Co1 Mg1 O3 [Pnma] / r²SCAN+U / electron density of states mass 1.4 m_e / effective density of conduction states at 300 K 4.2e+19 per cm³ / distance to the next conduction band of its spin 0.00 eV / distance to the conduction bottom of the other spin 0.50 eV / hole mass 2.6 m_e / hole density of states mass 3.1 m_e
Li2 Pu1 S4 Y1 [P2/m] / DFT (r2SCAN) / electron density of states mass 11 m_e / effective density of conduction states at 300 K 9.3e+20 per cm³ / distance to the next conduction band of its spin 0.12 eV / distance to the conduction bottom of the other spin 0.60 eV / hole mass 1.1 m_e / hole density of states mass 1.7 m_e
Cl6 Er1 Mg1 Na1 [P-31c] / r²SCAN+rVV10 / electron density of states mass 7.5 m_e / effective density of conduction states at 300 K 5.2e+20 per cm³ / distance to the next conduction band 0.00 eV / hole mass 3.0 m_e / hole density of states mass 7.1 m_e / effective density of valence states at 300 K 4.7e+20 per cm³
Br5 Fr2 I1 Nb1 [I4mm] / r²SCAN+rVV10 / electron density of states mass 1.5 m_e / effective density of conduction states at 300 K 4.6e+19 per cm³ / distance to the next conduction band of its spin 0.02 eV / distance to the conduction bottom of the other spin 0.45 eV / hole mass 2.0 m_e / hole density of states mass 1.2 m_e
monazite-type strontium chromate(VI) / DFT (r2SCAN) / electron density of states mass 21 m_e / effective density of conduction states at 300 K 2.4e+21 per cm³ / distance to the next conduction band 0.00 eV / hole mass 6.9 m_e / hole density of states mass 6.4 m_e / effective density of valence states at 300 K 4.1e+20 per cm³
Eu2GeI6 [P-31m] / r²SCAN+rVV10 / electron density of states mass 4.6 m_e / effective density of conduction states at 300 K 2.4e+20 per cm³ / distance to the next conduction band of its spin 0.00 eV / distance to the conduction bottom of the other spin 0.02 eV / hole density of states mass 25 m_e / effective density of valence states at 300 K 3.1e+21 per cm³
ZnRuTeO6 [P42nm] / DFT (r2SCAN) / electron density of states mass 8.8 m_e / effective density of conduction states at 300 K 6.6e+20 per cm³ / distance to the next conduction band of its spin 0.00 eV / hole mass 2.3 m_e / hole density of states mass 6.9 m_e / effective density of valence states at 300 K 4.5e+20 per cm³
silver chromium diselenide [R-3m] / DFT (r2SCAN) / electron density of states mass 3.1 m_e / effective density of conduction states at 300 K 1.3e+20 per cm³ / distance to the next conduction band of its spin 0.79 eV / hole mass 0.50 m_e / hole density of states mass 1.0 m_e / effective density of valence states at 300 K 2.7e+19 per cm³
Rb3KAu2H6 [P-3m1] / DFT (r2SCAN) / electron density of states mass 1.9 m_e / effective density of conduction states at 300 K 6.7e+19 per cm³ / distance to the next conduction band 0.91 eV / hole mass 4.3 m_e / hole density of states mass 8.4 m_e / effective density of valence states at 300 K 6.1e+20 per cm³
In1 O6 Ru1 Zn2 [C2/c] / DFT (r2SCAN) / electron density of states mass 7.0 m_e / effective density of conduction states at 300 K 4.6e+20 per cm³ / distance to the next conduction band of its spin 0.00 eV / hole mass 4.3 m_e / hole density of states mass 6.2 m_e / effective density of valence states at 300 K 3.9e+20 per cm³
Cr1 S3 Y1 [Pnma] / DFT (r2SCAN) / electron density of states mass 0.56 m_e / effective density of conduction states at 300 K 1e+19 per cm³ / distance to the next conduction band of its spin 0.37 eV / hole mass 0.56 m_e / hole density of states mass 0.69 m_e / effective density of valence states at 300 K 1.4e+19 per cm³
Na3AlCr2S6 [C2/m] / DFT (r2SCAN) / electron density of states mass 2.7 m_e / effective density of conduction states at 300 K 1.1e+20 per cm³ / distance to the next conduction band of its spin 0.12 eV / distance to the conduction bottom of the other spin 0.23 eV / hole mass 3.1 m_e / hole density of states mass 3.8 m_e
Ag1 Ca1 Sb1 [P63mc] / r²SCAN+rVV10 / electron density of states mass 1.2 m_e / effective density of conduction states at 300 K 3.1e+19 per cm³ / distance to the next conduction band 0.86 eV / hole mass 0.30 m_e / hole density of states mass 0.51 m_e / effective density of valence states at 300 K 9.2e+18 per cm³ [expt.: Ag1 Ca1 Sb1 (Pnma): hole mass 0.5 m_e (polycrystal, 323 K, Seebeck and Hall data)]
CaCoP2O7 [P21/c] / r²SCAN+U / electron density of states mass 27 m_e / effective density of conduction states at 300 K 3.6e+21 per cm³ / distance to the next conduction band of its spin 0.00 eV / hole mass 29 m_e / hole density of states mass 16 m_e / effective density of valence states at 300 K 1.7e+21 per cm³
Am1 Cl1 F2 [Cmcm] / DFT (r2SCAN) / electron density of states mass 20 m_e / effective density of conduction states at 300 K 2.3e+21 per cm³ / distance to the next conduction band of its spin 0.00 eV / distance to the conduction bottom of the other spin 2.39 eV / hole mass 4.5 m_e / hole density of states mass 3.7 m_e
F6 Fr1 V1 Zn1 [Imma] / r²SCAN+U / electron density of states mass 27 m_e / effective density of conduction states at 300 K 3.5e+21 per cm³ / distance to the next conduction band of its spin 1.23 eV / hole mass 47 m_e / hole density of states mass 20 m_e / effective density of valence states at 300 K 2.2e+21 per cm³
B2 Ca3 N4 [Cmce] / DFT (r2SCAN) / electron density of states mass 0.47 m_e / effective density of conduction states at 300 K 8.2e+18 per cm³ / distance to the next conduction band 0.13 eV / hole mass 1.4 m_e / hole density of states mass 2.2 m_e / effective density of valence states at 300 K 8.3e+19 per cm³
Na3Sc3USe8 [R-3m] / r²SCAN+rVV10 / electron density of states mass 7.3 m_e / effective density of conduction states at 300 K 4.9e+20 per cm³ / distance to the next conduction band of its spin 0.13 eV / hole mass 5.7 m_e / hole density of states mass 5.9 m_e / effective density of valence states at 300 K 3.6e+20 per cm³
C1 Cl2 O1 S1 [P21/c] / r²SCAN+rVV10 / electron density of states mass 2.3 m_e / effective density of conduction states at 300 K 9e+19 per cm³ / distance to the next conduction band 0.06 eV / hole mass 11 m_e / hole density of states mass 15 m_e / effective density of valence states at 300 K 1.5e+21 per cm³
double perovskite Rb2KScF6 [Fm-3m] / DFT (r2SCAN) / electron density of states mass 0.53 m_e / effective density of conduction states at 300 K 9.7e+18 per cm³ / distance to the next conduction band 0.48 eV / hole mass 9.2 m_e / hole density of states mass 24 m_e / effective density of valence states at 300 K 3e+21 per cm³
Tl2CeDySe4 [P2/m] / r²SCAN+rVV10 / electron density of states mass 9.8 m_e / effective density of conduction states at 300 K 7.7e+20 per cm³ / distance to the next conduction band of its spin 0.00 eV / hole density of states mass 26 m_e / effective density of valence states at 300 K 3.4e+21 per cm³ / distance to the next valence band of its spin 0.53 eV
O4 Rb1 Sr1 U1 [I4mm] / r²SCAN+U / electron density of states mass 6.8 m_e / effective density of conduction states at 300 K 4.4e+20 per cm³ / distance to the next conduction band of its spin 0.00 eV / hole density of states mass 31 m_e / effective density of valence states at 300 K 4.4e+21 per cm³ / distance to the next valence band of its spin 1.26 eV
Mg2 O8 Pt3 [C2/m] / DFT (r2SCAN) / electron density of states mass 4.1 m_e / effective density of conduction states at 300 K 2.1e+20 per cm³ / distance to the next conduction band 0.28 eV / hole mass 2.0 m_e / hole density of states mass 2.5 m_e / effective density of valence states at 300 K 9.7e+19 per cm³
Bi1 Co1 F5 [C2/c] / r²SCAN+U / electron density of states mass 13 m_e / effective density of conduction states at 300 K 1.1e+21 per cm³ / distance to the next conduction band of its spin 0.15 eV / hole mass 21 m_e / hole density of states mass 14 m_e / effective density of valence states at 300 K 1.2e+21 per cm³
Hg1 O8 Re2 [P-3] / r²SCAN+rVV10 / electron density of states mass 3.0 m_e / effective density of conduction states at 300 K 1.3e+20 per cm³ / distance to the next conduction band 0.96 eV / hole mass 4.7 m_e / hole density of states mass 8.2 m_e / effective density of valence states at 300 K 5.9e+20 per cm³
C12H15BN2 [P21/m] / r²SCAN+rVV10 / electron density of states mass 2.9 m_e / effective density of conduction states at 300 K 1.2e+20 per cm³ / distance to the next conduction band 0.15 eV / hole mass 3.0 m_e / hole density of states mass 3.2 m_e / effective density of valence states at 300 K 1.4e+20 per cm³
Cr2 Mg2 O7 [C2/m] / r²SCAN+U / electron density of states mass 2.4 m_e / effective density of conduction states at 300 K 9.4e+19 per cm³ / distance to the next conduction band of its spin 0.04 eV / distance to the conduction bottom of the other spin 1.27 eV / hole mass 4.8 m_e / hole density of states mass 4.7 m_e
Co3 In1 S2 Sn1 [R-3m] / DFT (r2SCAN) / electron density of states mass 8.8 m_e / effective density of conduction states at 300 K 6.5e+20 per cm³ / distance to the next conduction band 0.21 eV / hole mass 1.0 m_e / hole density of states mass 2.3 m_e / effective density of valence states at 300 K 8.7e+19 per cm³
Li2 Rb2 Se4 Ti1 [P42/mcm] / r²SCAN+rVV10 / electron density of states mass 2.9 m_e / effective density of conduction states at 300 K 1.2e+20 per cm³ / distance to the next conduction band 0.00 eV / hole mass 1.0 m_e / hole density of states mass 1.7 m_e / effective density of valence states at 300 K 5.6e+19 per cm³
CsK(OH)I [P21/m] / r²SCAN+rVV10 / electron density of states mass 0.38 m_e / effective density of conduction states at 300 K 5.8e+18 per cm³ / distance to the next conduction band 0.81 eV / hole mass 1.5 m_e / hole density of states mass 3.5 m_e / effective density of valence states at 300 K 1.7e+20 per cm³
Ac1 I1 Pt1 [P-3m1] / r²SCAN+rVV10 / electron density of states mass 1.4 m_e / effective density of conduction states at 300 K 4.1e+19 per cm³ / distance to the next conduction band 0.28 eV / hole mass 1.4 m_e / hole density of states mass 6.7 m_e / effective density of valence states at 300 K 4.4e+20 per cm³
Cl6 Cs1 H1 Pd1 [P-1] / r²SCAN+rVV10 / electron density of states mass 8.8 m_e / effective density of conduction states at 300 K 6.5e+20 per cm³ / distance to the next conduction band 0.33 eV / hole mass 6.1 m_e / hole density of states mass 9.8 m_e / effective density of valence states at 300 K 7.7e+20 per cm³